Within DFT-LDA, MoSi4Ta2Ti in Pmm2, No. 25 is found to have a calculated energy gap of 0.00 eV. Cs2PbZnCl6 in Fm-3m was studied in HSE06 hybrid DFT, where its calculated energy gap equals 3.54 eV. Sr2Cu3O5 in Cmmm (+1.6% uniaxial strain along [100], other dimensions held) was studied in HSE06 hybrid DFT, where its calculated energy gap equals 0.00 eV. BSe in P-3m1 was studied in HSE06 hybrid DFT, where its calculated energy gap equals 2.74 eV. Within HSE06 hybrid DFT, K3N6Pa2U in C2/m, No. 12 is found to have a calculated energy gap of 3.00 eV. Within HSE06 hybrid DFT, Mo5Ta in P2/m, No. 10 (under uniaxial strain of -2% in the [100] direction) is found to have a calculated energy gap of 0.00 eV. Within HSE06 hybrid DFT, ZnMn3O7·3H2O in R-3 is found to have a calculated energy gap of 3.65 eV. ZnAu2Ga in P63/mmc (at 7.5 GPa) was studied in vdW-DF3-opt2, where its calculated energy gap equals 0.00 eV. Within HSE06 hybrid DFT, Na2CS3 in C2/c is found to have a calculated energy gap of 2.25 eV. Within HSE06 hybrid DFT, C8H5F2N3S in P21/c, No. 14 is found to have a calculated energy gap of 3.59 eV. SrMn2As2 in P-3m1 was studied in optB88-vdW, where its calculated energy gap equals 0.00 eV. F6InV in Fm-3m, No. 225 was studied in HSE06 hybrid DFT, where its calculated energy gap equals 3.67 eV. y-O7Si2Y2 (+1% isotropic strain within the (010) plane) was studied in TASK, where its calculated energy gap equals 7.60 eV. LiNbO3-type ZnGeO3 in R3c was studied in r2SCAN meta-GGA, where its calculated energy gap equals 2.38 eV. Within GW (G0W0 from HSE06), Bi12O20Sn in I23, No. 197 is found to have a calculated energy gap of 4.05 eV. Experiment gives Bi12O20Sn (I23) a band gap of 2.86 eV (powder, 295 K, diffuse reflectance). Within HSE06 hybrid DFT, CoO6Pb2Te in P-1, No. 2 is found to have a calculated energy gap of 3.37 eV.